{"compound": "CuCl", "space_group": "Fm-3m", "method": "HSE06", "calculated band gap Eg [eV]": 2.39, "experimental value": "CuCl (F-43m): band gap = 3.3 eV (approximate)"}
{"compound": "zinc-blende BP", "space_group": "F-43m", "system": "-2.4% uniaxial strain along [111]", "method": "LDA", "calculated band gap Eg [eV]": 1.09, "experimental value": "unstrained BP (F-43m): band gap = 2.1 eV"}